DFT results

Mg$_2$VF$_6$ (space group P4$_2$/mnm) by harmonic phonons (r2SCAN, with PBE+U's Born charges) → ratio of the lowest phonon gap's upper edge to its lower (1 if there is no gap) by r2SCAN 1, zero-point energy by r2SCAN 58.3 meV per atom, vibrational entropy at 298 K by r2SCAN 178.2 J/(mol K), harmonic heat capacity at 298 K by r2SCAN 182.7 J/(mol K)
pyrite-type osmium disulfide (OsS2) (space group Pa$\bar{3}$) by GGA-PBEsol → lowest optical phonon at the zone centre (negative if imaginary) 142.2 cm⁻¹, mean linear thermal expansion coefficient at 300 K 5.384 10⁻⁶/K, mean Grüneisen parameter at 300 K 1.531, heat capacity at constant pressure at 300 K 62.52 J/(mol K), entropy at 298.15 K 60.30 J/(mol K); vs experiment: heat capacity = 14.861 cal/(mol K) (298 K), standard entropy = 13 cal/(mol K) (298 K)
Be$_4$SiN$_4$ (space group Pmm2) by a learned potential, harmonic, at constant volume, on a structure that the potential relaxed and DFT didn't → harmonic heat capacity at 298 K by a learned potential 108.9 J/(mol K)
GaBAs$_2$ (space group R3m) by GGA-PBEsol → lowest optical phonon at the zone centre (negative if imaginary) 81.43 cm⁻¹, mean linear thermal expansion coefficient at 300 K 6.168 10⁻⁶/K, thermal expansion coefficient across the c axis at 300 K 6.636 10⁻⁶/K, thermal expansion coefficient along the c axis at 300 K 5.232 10⁻⁶/K, mean Grüneisen parameter at 300 K 0.867, heat capacity at constant pressure at 300 K 84.80 J/(mol K)
LiNiO2 (space group C2/m) by a learned potential, quasi-harmonic to first order, at constant pressure, on a structure that the potential relaxed and DFT didn't → heat capacity at constant pressure at 300 K by a learned potential 76.4 J/(mol K)
LiNdSe$_2$ (space group R$\bar{3}$m), element: Li by PBEsol, harmonic → ratio of the lowest phonon gap's upper edge to its lower (1 if there is no gap) by PBEsol 1, zero-point energy by PBEsol 25.3 meV per atom, vibrational entropy at 298 K by PBEsol 152.8 J/(mol K), mean frequency of Li's vibrations by PBEsol 184 cm⁻¹, mean force constant of Li by PBEsol 14 N/m, root-mean-square displacement of Li along one axis at 0 K by PBEsol 0.118 Å
Nb$_2$Fe$_2$SbAs (space group P$\bar{4}$m2) by PET-OMAD-S (machine-learned potential) → mean linear thermal expansion coefficient at 300 K 7.308 10⁻⁶/K, mean Grüneisen parameter at 300 K 1.593, heat capacity at constant pressure at 300 K 138.72 J/(mol K), entropy at 298.15 K 167.22 J/(mol K)
Ga$_2$InP$_3$ (space group P3m1) by GGA-PBEsol → entropy at 298.15 K 171.60 J/(mol K)
HfSiSe (space group P4/nmm) by PET-OMAD-S (machine-learned potential) → lowest optical phonon at the zone centre (negative if imaginary) 91.24 cm⁻¹, mean linear thermal expansion coefficient at 300 K 9.578 10⁻⁶/K, mean Grüneisen parameter at 300 K 1.506, heat capacity at constant pressure at 300 K 69.57 J/(mol K), entropy at 298.15 K 89.22 J/(mol K)
Cs2MnF5 (space group P4/mmm) by PBEsol, harmonic → ratio of the lowest phonon gap's upper edge to its lower (1 if there is no gap) by PBEsol 1.28, zero-point energy by PBEsol 38.6 meV per atom, vibrational entropy at 298 K by PBEsol 276.0 J/(mol K), harmonic heat capacity at 298 K by PBEsol 177.6 J/(mol K)
BaPdBi (space group P6$_3$/mmc) by PBEsol, harmonic → ratio of the lowest phonon gap's upper edge to its lower (1 if there is no gap) by PBEsol 1.08, zero-point energy by PBEsol 15.2 meV per atom, vibrational entropy at 298 K by PBEsol 156.0 J/(mol K)
Dy$_4$Ir$_7$Sn$_6$ (space group Im$\bar{3}$m) by r2SCAN, quasi-harmonic to first order, at constant pressure, with the electrons' part, if any → heat capacity at constant pressure at 300 K by r2SCAN 420 J/(mol K)
CaNiF6 (space group R-3) by r2SCAN+U, harmonic, at constant volume → harmonic heat capacity at 298 K by r2SCAN+U 159.2 J/(mol K)
Heusler ZrCu$_2$Al (space group Fm$\bar{3}$m) by GGA-PBEsol → lowest optical phonon at the zone centre (negative if imaginary) 134.6 cm⁻¹, mean linear thermal expansion coefficient at 300 K 11.10 10⁻⁶/K, mean Grüneisen parameter at 300 K 1.763, heat capacity at constant pressure at 300 K 95.92 J/(mol K), entropy at 298.15 K 133.20 J/(mol K)
Na2Ti2As2H (space group I4/mmm), element: H by PBEsol, harmonic, at constant volume → harmonic heat capacity at 298 K by PBEsol 146.3 J/(mol K)
rock-salt calcium selenide (CaSe) (space group Fm$\bar{3}$m) by GGA-PBEsol → mean linear thermal expansion coefficient at 300 K 14.62 10⁻⁶/K, mean Grüneisen parameter at 300 K 1.466, heat capacity at constant pressure at 300 K 48.48 J/(mol K), entropy at 298.15 K 69.66 J/(mol K); vs experiment: heat capacity = 11.5 cal/(mol K) (298.15 K), standard entropy = 67 J/(mol K) (single crystal, 298 K)
B1 barium sulfide (BaS), 0.5 GPa by DFT-LDA → mean electronic relative permittivity 5.184, mean linear thermal expansion coefficient at 300 K 10.98 10⁻⁶/K, mean Grüneisen parameter at 300 K 1.358, heat capacity at constant pressure at 300 K 48.52 J/(mol K), entropy at 298.15 K 76.62 J/(mol K), long-wavelength refractive index (mean over directions) 2.277; vs experiment: BaS (Fm-3m) at ambient pressure: heat capacity = 49.38 J/(mol K) (295 K, low-temperature calorimetry), refractive index = 2.16 (at 590 nm); BaS (cubic, Fm-3m) at ambient pressure: linear thermal expansion coefficient = 12 10⁻⁶/K (298 to 1273 K), standard entropy = 78.2 J/(mol K) (298 K); BaS (rock-salt, Fm-3m) at ambient pressure: electronic permittivity = 4.5
YPd2In (space group Fm-3m) by GGA-PBEsol → lowest optical phonon at the zone centre (negative if imaginary) 81.02 cm⁻¹, mean linear thermal expansion coefficient at 300 K 15.31 10⁻⁶/K, mean Grüneisen parameter at 300 K 2.503, heat capacity at constant pressure at 300 K 102.04 J/(mol K), entropy at 298.15 K 174.96 J/(mol K)
ilmenite-type cadmium metagermanate (CdGeO3) by PET-OMAD-S (machine-learned potential) → mean linear thermal expansion coefficient at 300 K 8.188 10⁻⁶/K, mean Grüneisen parameter at 300 K 1.394, heat capacity at constant pressure at 300 K 97.40 J/(mol K), entropy at 298.15 K 101.00 J/(mol K)
body-centered cubic niobium (Nb), 8 GPa by GGA-PBEsol → mean linear thermal expansion coefficient at 300 K 6.089 10⁻⁶/K, mean Grüneisen parameter at 300 K 1.583, heat capacity at constant pressure at 300 K 24.81 J/(mol K), entropy at 298.15 K 33.92 J/(mol K); vs experiment: Nb (Im-3m) at ambient pressure: linear thermal expansion coefficient = 7 10⁻⁶/K (293 to 373 K), Grüneisen parameter = 1.58, heat capacity = 24.8 J/(mol K) (293 K); Nb (bcc, Im-3m) at ambient pressure: standard entropy = 36.5 J/(mol K) (298 K, uncertain)
TaSbO4F2 (space group I212121) by PET-OMAD, quasi-harmonic to first order, at constant pressure (on a structure that the potential relaxed and DFT didn't) → heat capacity at constant pressure at 300 K by a learned potential 155.2 J/(mol K)
NaBF4 (space group P6222) by a learned potential, quasi-harmonic to first order, at constant pressure, on a structure that the potential relaxed and DFT didn't → heat capacity at constant pressure at 300 K by a learned potential 111.0 J/(mol K); vs experiment: NaBF4 (Cmcm): heat capacity = 120.3 J/(mol K) (298 K)
CaAl2Si2-type BaCd$_2$As$_2$ by PET-OMAD-S (machine-learned potential) → lowest optical phonon at the zone centre (negative if imaginary) 56.10 cm⁻¹, mean linear thermal expansion coefficient at 300 K 17.89 10⁻⁶/K, thermal expansion coefficient across the c axis at 300 K 13.00 10⁻⁶/K, thermal expansion coefficient along the c axis at 300 K 27.66 10⁻⁶/K, mean Grüneisen parameter at 300 K 1.674, heat capacity at constant pressure at 300 K 124.75 J/(mol K)
MgCdS$_2$ (space group P3m1) by GGA-PBEsol → lowest optical phonon at the zone centre (negative if imaginary) 59.42 cm⁻¹, mean linear thermal expansion coefficient at 300 K 3.575 10⁻⁶/K, thermal expansion coefficient across the c axis at 300 K 4.468 10⁻⁶/K, thermal expansion coefficient along the c axis at 300 K 1.787 10⁻⁶/K, mean Grüneisen parameter at 300 K 0.404, heat capacity at constant pressure at 300 K 90.40 J/(mol K)
Yb$_2$Y$_2$Sb$_3$ (space group I2$_1$3) by a learned potential, quasi-harmonic to first order, at constant pressure, on a structure that the potential relaxed and DFT didn't → heat capacity at constant pressure at 300 K by a learned potential 173.6 J/(mol K)
LiH (space group Fm-3m) by PET-OMAD-S (machine-learned potential) (remark: doubtful) → mean linear thermal expansion coefficient at 300 K 11.06 10⁻⁶/K, mean Grüneisen parameter at 300 K 0.445, heat capacity at constant pressure at 300 K 27.58 J/(mol K), entropy at 298.15 K 18.636 J/(mol K); vs experiment: linear thermal expansion coefficient = 42 10⁻⁶/K (298 K, X-ray lattice constant), heat capacity = 28.1 J/(mol K) (300 K), standard entropy = 20.01 J/(mol K) (298 K)
PbBi$_2$Po$_2$Te$_2$ (space group R$\bar{3}$m) by PET-MAD, harmonic, at constant volume, on a structure that the potential relaxed and DFT didn't → harmonic heat capacity at 298 K by a learned potential 172.9 J/(mol K)
half-Heusler ScAuSn (space group F$\bar{4}$3m) by PET-OMAD-S (machine-learned potential) → lowest optical phonon at the zone centre (negative if imaginary) 150.7 cm⁻¹, mean linear thermal expansion coefficient at 300 K 11.18 10⁻⁶/K, mean Grüneisen parameter at 300 K 1.771, heat capacity at constant pressure at 300 K 72.75 J/(mol K), entropy at 298.15 K 111.78 J/(mol K)
Li$_4$Pd$_2$HF (space group P$\bar{6}$m2) by a learned potential, harmonic, on a structure that the potential relaxed and DFT didn't → ratio of the lowest phonon gap's upper edge to its lower (1 if there is no gap) by a learned potential 1.1, zero-point energy by a learned potential 64.9 meV per atom, vibrational entropy at 298 K by a learned potential 164.8 J/(mol K)
Y$_3$PbS$_4$ (space group Pm$\bar{3}$m) by GGA-PBEsol → mean linear thermal expansion coefficient at 300 K 14.09 10⁻⁶/K, mean Grüneisen parameter at 300 K 2.037, heat capacity at constant pressure at 300 K 194.40 J/(mol K), entropy at 298.15 K 280.40 J/(mol K)
RuOsB$_2$ (space group Imm2), element: Ru by PBEsol, harmonic, at constant volume → harmonic heat capacity at 298 K by PBEsol 72.8 J/(mol K)
cesium uranate (Cs$_2$UO$_4$) (space group I4/mmm) by r2SCAN, harmonic → ratio of the lowest phonon gap's upper edge to its lower (1 if there is no gap) by r2SCAN 1.1, zero-point energy by r2SCAN 43.5 meV per atom, vibrational entropy at 298 K by r2SCAN 222.6 J/(mol K), harmonic heat capacity at 298 K by r2SCAN 151.9 J/(mol K); vs experiment: standard entropy = 219.66 J/(mol K) (single crystal, 298.15 K, adiabatic calorimetry), heat capacity = 152.76 J/(mol K) (single crystal, 298.15 K, adiabatic calorimetry)